Calculated properties

According to r2SCAN+rVV10, Br3CsGe [Pmc2_1] has an enthalpy of formation of -1.24 eV per atom.

At the r2SCAN+rVV10 level, SnWO4 (tin tungsten oxide) [P2_1/c] shows a density of 6.47 g/cc and an E_coh of 5.88 eV per atom.

According to r2SCAN+rVV10, CsBaI3 (cesium barium iodide) [Pnma] (species: H2O) has an energy released on H2O uptake of 0.90 eV per molecule and a first-step H2O uptake by mass of 2.8 %.

According to GGA-PBEsol, anatase TiO2 [I41/amd] (+4.5% biaxial strain in the (110) plane) (remark: without LO-TO splitting) has an ω_max(Γ) of 623 cm⁻¹. Measurements on unstrained TiO2 (anatase, I41/amd) find a highest zone-centre phonon of 639 cm⁻¹ (powder, Raman).

At the r2SCAN+rVV10 level, Pb2HgCl6 (lead mercury chloride) [P-62m] shows a density of 6.50 g/cc and an E_coh of 2.83 eV per atom.

According to WC, Li2PdGa [F-43m] has an electronic DOS in a window of about ±0.2 eV centered on the Fermi energy of 0.356 states/eV per atom and an average vF of 8.654 10⁵ m/s.

At the AM05 level, GeO8Si3 [Immm] (shear strain of +1.5% between the [010] and [001] directions) shows a calculated smallest valence-to-conduction band gap at the same k-point of 3.410 eV.

According to r²SCAN, Be5(BF4)2F8 [C2] has a calculated smallest direct band-gap energy Eg,dir of 8.63 eV.

According to HSE, LiUTe2 (lithium uranium telluride) [R-3m] has an enthalpy of formation of -1.33 eV per atom.

At the HSE level, AsRhS [P2_13] shows a calculated Eg of 1.96 eV. Experimentally, AsRhS (phase not stated) has a band gap of 1.2 eV.

At the HSE level, KPd2Se3 (potassium palladium selenide) [R-3m] shows a calculated Eg of 1.13 eV.

According to r²SCAN, the (001) facet of Pt2PdGa intermetallic [P4/mmm] has an E_surf of 1.60 J m-2.

According to GGA-PBEsol, LiScO2 (lithium scandium oxide) [I4_1/amd] has a minimum optical phonon frequency ω_min at the Γ point (imaginary modes negative) of 147.8 cm⁻¹.

At the DFT-LDA level, fluorite-type Cl2Sr (ε_biax = +3% in the (001) plane) shows a minimum optical phonon frequency ω_min at the Γ point (imaginary modes negative) of 143.9 cm⁻¹.

According to GGA-PBEsol, ScAlN2 (scandium aluminum nitride) [P-4m2] has a calculated Eg of 2.06 eV.

At the r2SCAN+U level, NiMoO4 (nickel molybdenum oxide) [Cmcm] shows an enthalpy of formation of -1.73 eV per atom. Measurements on NiMoO4 (C2/m) find a formation enthalpy of -1.816 eV/atom (298 K).

According to r2SCAN+U, CoFe3O6 (cobalt iron oxide) [P-1] has a density of 4.89 g/cc.

According to r²SCAN, FKNaO3P [P2_1/m] has an atomic volume of 15.2 A^3/atom.

According to r2SCAN+rVV10, MgIn2Se4 (magnesium indium selenide) [P2_1/m] has an atomic volume of 27.4 A^3/atom.

At the MACE-MPA-0 (machine-learned potential) level, TaCo2Ag [P4/mmm] shows a minimum optical phonon frequency ω_min at the Γ point (imaginary modes negative) of 106.1 cm⁻¹.

According to r²SCAN, SrYFe2O5 (strontium yttrium iron oxide) [P4/mmm] has a density of 5.55 g/cc, a signed distance to the hull of all other phases (positive above) of 45 meV/atom and an E_coh of 5.82 eV per atom.

At the r²SCAN level, rock-salt MgSe [Fm-3m] shows an orientationally averaged effective hole mass (harmonic average) of 0.403 m_0.

At the PET-OMAD-S (machine-learned potential) level, InGaAlSb3 (indium gallium aluminum antimonide) [Imm2] shows an atomic volume of 30.7 A^3/atom.

According to r2SCAN, for the best-conducting or the mean polarisation, KTcO3 [Pm-3m] has a lowest plasmon energy (best-conducting or mean polarization) of 2.26 eV.